DFT results

Calculations on Ba$_2$LuBiO$_6$ in Fm$\bar{3}$m with r²SCAN yield a r2SCAN electronic dielectric constant of 4.57.
With r2SCAN+rVV10, we obtain for Cs2Tl3Zn2F9 in I4/mmm a mean atomic volume of 17.9 Å³ per atom.
Calculations on Cr$_3$C$_2$N in R$\bar{3}$m with GGA-PBE yield a G-modulus of 247 GPa and an E-modulus of 594 GPa.
With GGA-PBEsol, we obtain for beta-NiH a bulk modulus K of 226 GPa. In experiments on it, the bulk modulus is 191 GPa (gamma2, fcc metal lattice with octahedral H (rocksalt), powder, 300 K, x-ray diffraction equation of state).